Values from experiment

compound & method & unit cell volume [Å³] \\
\hline
Co3W (P63/mmc, 8 atoms per cell, quoted from experiment) & experiment & 93 \\
NaWO3 (cubic perovskite, Pm-3m, Z = 1) & experiment & 58 \\
KScF4 (C2/m, 48 atoms per cell, 293 K, diffraction) & experiment & 802 \\
H4C6S2N3 (P-4, 120 atoms per cell, 100 K, diffraction) & experiment & 1440 \\
InP (zincblende, F-43m, 8 atoms per cell) & experiment & 202 \\
InGaS3 (Cmc21, 20 atoms per cell) & experiment & 450 \\
Ho3InN (Pm-3m, 5 atoms per cell, experimental value quoted from earlier work) & experiment & 108 \\
SrIn2As2 (hexagonal EuIn2P2 type, P63/mmc, 10 atoms per cell, single crystal, 200 K, single-crystal X-ray diffraction) & experiment & 280 \\
CdS (zincblende, F-43m, 8 atoms per cell, 298 K) & experiment & 196 \\
Li2WO4 (tetragonal, I41/amd, 112 atoms per cell) & experiment & 1200 \\
BI3 (P63/m, Z = 2, diffraction) & experiment & 312 \\
NbMnP (Pnma, 12 atoms per cell, single crystal, 293 K, single-crystal X-ray diffraction) & experiment & 159 \\
B13C2 (rhombohedral, R-3m, hexagonal axes, 45 atoms per cell, 300 K, X-ray diffraction) & experiment & 334 \\
NbN (Fm-3m, 8 atoms per cell, diffraction) & experiment & 85 \\
DyAl2 (Fd-3m, 24 atoms per cell, powder) & experiment & 482 \\
BaU2S5 (P21/c, 32 atoms per cell, 100 K, diffraction) & experiment & 745 \\